DFT results

1. KCu2CrCl8 (P-1, no. 2): r2SCAN+U+rVV10 VB1–VB2 splitting in the spin channel of the VBM 0.03 eV
2. CH4N3Rb (Pnma): HSE06 electronic contribution to the dielectric constant 2.82, RI 1.68, birefringence δ 0.124, normal-incidence reflectance below the band gap 0.064, high-frequency polarizability α∞ 8.00 Å³ per formula unit
3. Ti3Ni3Si2Ge (P-6, no. 174): PBEsol heat of formation -0.82 eV/atom
4. Zr2Ni2InSb (I-42d, no. 122): r2SCAN electron effective mass in the ab plane 0.64 mₑ, electron m* (∥ c) 0.59 mₑ
5. In2GeSe4 (C2/m): r2SCAN+rVV10 hole effective mass mh* at 7° from [100] 0.23 mₑ, mh* (∥ b) 0.23 mₑ, hole effective mass at 7° from the normal to the ab plane 1.9 mₑ
6. YMgPdGa (F-43m, no. 216): r2SCAN average Bader charge of Y 1.58 e, average Bader charge of Mg 1.54 e, average Bader charge of Pd -1.76 e, average Bader charge of Ga -1.37 e
7. CuAl5 (C2/m, no. 12): r2SCAN (remark: doubtful) isotropically averaged Drude plasma energy 9.717 eV
8. BiTeCl (P63mc, no. 186): r2SCAN+rVV10 bulk modulus B0 24 GPa [expt.: bulk modulus = 29 GPa (hexagonal layered low-pressure phase, high-pressure powder XRD)]
9. 1T-TiSeS: r2SCAN+rVV10 reflectance trough wavelength 480 nm, reflectivity at the dip wavelength 25 %
10. Al(SeH)Se (Pma2, no. 28): r2SCAN+rVV10 average volume of aluminum atoms by Bader partitioning 6.3 Å³, average volume of hydrogen atoms by Bader partitioning 6.2 Å³, average volume of selenium atoms by Bader partitioning 36.9 Å³
11. C6H12N3OP (R3m, no. 160), at 2 GPa: r2SCAN+D3(BJ) volume per atom 7.1 A^3/atom [expt.: C6H12N3OP (R3m) at ambient pressure: volume = 7.89 Å³/atom (diffraction)]
12. Co2Ga2Ge (P-3m1, no. 164): r2SCAN shear modulus 81.7 GPa, Young modulus 210 GPa, transverse contraction ratio 0.29, ρ_calc 8.25 g cm⁻³, modulus of hydrostatic compression 164 GPa, AU 0.13
13. Y2Cu2Ag (Cmmm, no. 65): r2SCAN ρλ figure of merit along the worst transport axis 15.3 ×10⁻¹⁶ Ω m²
14. Hf2ZnN (P63/mmc): r2SCAN density of states at the Fermi level with spin-orbit coupling 0.37 per eV per atom, atomization energy per atom with SOC 5.62 eV/atom
15. Sc5ZrN6 (C2/m, no. 12): r2SCAN Debye temperature ΘD from the average sound velocity 870.8 K
16. Y6C2SeS3 (C2/m, no. 12): r2SCAN distance between the nearest yttrium and carbon atoms 2.46 Å, distance between the nearest yttrium and sulfur atoms 2.68 Å, distance between the nearest yttrium and selenium atoms 2.81 Å
17. Rb2BaFeO4 (I-4, no. 82): r2SCAN+U VB1–VB2 splitting in the spin channel of the VBM 0.01 eV
18. Cd5ZnSTe5 (P3m1, no. 156): r2SCAN electron band mass 0.12 mₑ
19. CsO2Cl (Cmcm, no. 63): HSE06 calculated Eg (direct) 4.502 eV
20. Cu2NiAsS4(100) surface (I-42m, no. 121), 5.2 Å film: PBEsol average DOS within approximately ±0.2 eV of the Fermi level 0.396 states/eV per atom
21. Immm RbO(001) on Fm-3m HfO2(110): r2SCAN+rVV10 with HSE06 band edges VBO (film − the substrate) 4.06 eV, CBO (film − the substrate) 2.12 eV
22. monoclinic Cu2SiS3 (Cc): r2SCAN r2SCAN band gap without spin-orbit coupling 0.98 eV [expt.: band gap = 2.56 eV (powder)]
23. AgNi(SO4)2 (P-1), (010) surface, ending in O (out of SO) over S (out of SO) and O, from the bulk band edges: HSE06 surface electron affinity χ 8.77 eV
24. PdAu9Ta12N10 (Pmm2): r2SCAN ρ_calc 16.42 g cm⁻³, E_hull (compound itself excluded from the hull) 46 meV per atom, cohesive energy 6.38 eV/atom, DOS at EF 0.13 per eV per atom
25. Ti2CoAl4 (Cm, no. 8): r2SCAN+rVV10 calculated VBM–CBM gap 0.00 eV
26. orthorhombic ZnGeN2 (Pna21, no. 33), N antisite on the Zn site (N_{Zn}): r2SCAN with HSE06 band edges zero-phonon line energy E_ZPL for capture of a hole by the defect with charge 0 1.67 eV, reorganisation energy λ for hole capture by a centre of charge 0 0.63 eV, average phonon energy ⟨ħω⟩ for hole trapping at a defect of charge 0 59 meV, lower limit on the Huang–Rhys factor for hole capture by a center of charge 0 10.7, classical energy barrier for hole capture by multiphonon emission at charge 0 0.43 eV, peak emission energy Eem for hole capture at charge 0 (if radiative) 1.04 eV
27. Ba2Hf7O16 (R-3, no. 148): PBE0 (remark: without LO-TO splitting) highest Γ-point phonon frequency 779 cm-1
28. Ba5Sr3Ni2 (Ibam): r2SCAN distance between the nearest barium and nickel atoms 2.94 Å, distance between the nearest strontium and nickel atoms 2.98 Å, minimum Ba–Ba interatomic distance 4.24 Å
29. YPd2Bi (Pmmn): r2SCAN distance between the nearest yttrium and palladium atoms 2.88 Å, distance between the nearest palladium and bismuth atoms 2.90 Å
30. monoclinic Sr2SiO4: Meep, on r2SCAN with the gap of HSE06 flat-lens zone efficiency η under 365 nm illumination 33.4 %
31. Cs2Rb4Au2O (I4/mmm, no. 139): r2SCAN number of electrons outside the atoms per formula unit 0.03
32. KSrInAs2 (C2/m, no. 12): r2SCAN+rVV10 volume per atom 31.5 A^3/atom